formula; symmetry; case; lab value; functional; remark; result
melt-quenched amorphous SiC0.127N0.139 (2.364 g/cc); -; -; -; r2SCAN+rVV10; a learned potential made the glass; "isochoric specific heat capacity from harmonic phonons at 500 K 0.882 J/g·K; isochoric specific heat capacity from harmonic phonons at 600 K 0.914 J/g·K"
HfSn3S7Se; R3m, no. 160; -; -; hybrid DFT (HSE06); -; conduction-band effective mass 0.41 m0
Ba4Ir2O9; P-3m1; (0001) surface, ending in half a plane of Ba over BaO3; -; DFT (r2SCAN); -; surface energy σ 0.72 J/m²
Rb2TeSe2; Cmc21, no. 36; -; -; r2SCAN+rVV10 shifted to the HSE06 gap; -; "calculated E_onset − E_g 0.07 eV; direct absorption edge (α = 10 μm⁻¹) 2.01 eV; theoretical maximum power conversion efficiency of a 0.5 μm thick solar cell from direct absorption 29.4 %"
wurtzite indium nitride; -; -; volume = 15.39 Å³/atom (diffraction); DFT (r2SCAN); -; cell volume per atom 15.6 Å^3/atom
MgMnRhPt; -; thin film exposing the (110) face, slab thickness of about 9 Å; -; DFT (PBEsol); -; E_vac − E_F 4.47 eV
Cs2MgSnBr6; Fm-3m; -; -; r2SCAN+rVV10; -; conduction-band effective mass 0.36 m0
NASICON-type RbZr2(AsO4)3; -; -; -; r2SCAN shifted to the HSE06 gap; -; "direct absorption edge (α = 1 μm⁻¹) 6.62 eV; calculated E_onset − E_g 0.15 eV; direct absorption edge (α = 10 μm⁻¹) 6.76 eV; α_dir(589 nm) 0.00 per μm; theoretical maximum power conversion efficiency of a 0.5 μm thick solar cell from direct absorption 0.0 %"
H (hydrogen); I4/mmm, no. 139; 3 GPa; H2 (solid, P63/mmc) at ambient pressure: refractive index = 1.13 (at 514 nm, 4.4 K, parahydrogen); HSE06+BSE; -; "lowest direct exciton binding energy 2.217 eV; energy of the first bright exciton 7.995 eV; BSE refractive index at 589 nm 1.558"
BaTeS3; Pna21, no. 33; -; -; r2SCAN+rVV10 shifted to the HSE06 gap; -; "calculated E_onset − E_g 0.10 eV; direct absorption edge (α = 10 μm⁻¹) 2.51 eV; α_dir(589 nm) 1.0 per μm; theoretical maximum power conversion efficiency of a 0.5 μm thick solar cell from direct absorption 20.3 %"
melt-quenched amorphous Ga2O3; -; substitutional iodine on the oxygen site (I_O), mean of the individual site values; -; hybrid DFT (HSE06); "this method failed its lab check; a learned potential made the glass; only 2 of 6 sites gave a value"; "donor level (1+/0) above E_v 4.19 eV; donor level (1+/0) below E_c -0.41 eV; acceptor level (0/1-) above E_v 2.90 eV; acceptor level (0/1-) below E_c 0.88 eV"
ordered Cd0.5Zn0.5Te; R3m, no. 160; native cadmium interstitial (Cd_i), at the chemical potential limit most favorable to the defect; -; r2SCAN+rVV10 with HSE06 band edges; further charges may be stable; "defect formation energy ΔH_D,q (q = +2, E_F = E_V) -0.11 eV; defect formation energy ΔH_D,q (q = +1, E_F = E_V) 1.19 eV; defect formation energy ΔH_D,q (q = 0, E_F = E_V) 2.51 eV"